Calculated properties

Ti3ZnAl2 (No. 123) | DFT (r2SCAN) | ΔEf -0.39 eV per atom
melilite-type K2CoV2O7 | r2SCAN+U | ΔEf -2.26 eV per atom
V2CrB6 (No. 191) | MACE-MPA-0 (machine-learned potential) | ΔEf -0.63 eV per atom
columbite-type calcium metaniobate | hybrid DFT (HSE06) | ΔEf -2.97 eV per atom; vs measured: formation enthalpy -2664 kJ/mol (powder, 298.15 K)
NbHfCN (No. 160) | RPA@r2SCAN | ΔEf -1.19 eV per atom
Sc3Pt2Ag (No. 123) | DFT-PBEsol | ΔEf -0.92 eV per atom
PoTe2 (No. 164) | HSE06+D3 | ΔEf 0.00 eV per atom
LaCoSi2 (No. 63) | DFT (r2SCAN) | ΔEf -0.70 eV per atom
InSb3O6 (No. 61) | r2SCAN+rVV10 | ΔEf -1.53 eV per atom
Y2VO5 (C2/c) | r2SCAN+U | ΔEf -3.40 eV per atom
MgRhPtGa (No. 216) | DFT (r2SCAN) | ΔEf -0.77 eV per atom
AlB2-type holmium diboride | HSE06+D3 | ΔEf -0.75 eV per atom
Si4GePd3 (R3) | rMS-RPBEl | ΔEf -0.12 eV per atom
AgAlHBr3 (No. 1) | BLYP (remark: doubtful: it includes the strain energy of another functional's geometry) | ΔEf -0.78 eV per atom
Y6SiAs2S3 (No. 12) | DFT (r2SCAN) | ΔEf -1.93 eV per atom
Ni2MnGa (No. 225) | DFT (r2SCAN) | ΔEf -0.38 eV per atom; vs measured: formation enthalpy -119 kJ/mol (by high-temperature direct reaction calorimetry)
IrAsTe (No. 31) | DFT-PBEsol | ΔEf -0.41 eV per atom
ZrS1.256O0.744 (P-3m1), random alloy | r2SCAN+rVV10 (remark: The cell didn't keep the structure that is given, since its atoms lie 0.35 Å (rms) from their sites, so its values are those of a distorted form) | ΔEf -2.40 eV per atom
ordered CdTe0.8Se0.2 (No. 156) | r2SCAN+rVV10 | ΔEf -0.55 eV per atom
Sr4LaTe5 (No. 139) | r2SCAN+rVV10 | ΔEf -1.98 eV per atom
CuAl2O4 (Cm) | DFT (r2SCAN) | ΔEf -2.52 eV per atom; vs measured: CuAl2O4 (Fd-3m): formation enthalpy -1823 kJ/mol, or -2.6984 eV/atom (298 K)
Ba2Pt (No. 166) | DFT (r2SCAN) | ΔEf -0.73 eV per atom
Ti2NbSn (No. 40) | DFT-PBEsol | ΔEf -0.31 eV per atom
C6H21GaN3P (No. 9) | optPBE-vdW | ΔEf -0.12 eV per atom
Cr0.25Sc0.75N (No. 225), disordered solid solution | DFT (r2SCAN) | ΔEf -1.83 eV per atom
CaMoO3 (No. 57) | r2SCAN+rVV10 | ΔEf -2.65 eV per atom; vs measured: CaMoO3 (Pnma): formation enthalpy -1238 kJ/mol
Ca3Nb2O8 (No. 166) | DFT (LDA) (remark: doubtful: it includes the strain energy of another functional's geometry) | ΔEf -3.26 eV per atom
Ru8Ge (No. 139) | OFR2 (remark: doubtful: it includes the strain energy of another functional's geometry) | ΔEf 0.07 eV per atom
Y3Cu11 (No. 71) | DFT (r2SCAN) | ΔEf -0.18 eV per atom
Sn3Ge4 (No. 12) | r2SCAN+SOC (remark: doubtful: it includes the strain energy of another functional's geometry) | ΔEf 0.04 eV per atom
Ba6ZnSnO2 (No. 51) | DFT-PBEsol | ΔEf -1.27 eV per atom
Fe11Co12B6 (Fm-3m) | DFT (r2SCAN) | ΔEf -0.10 eV per atom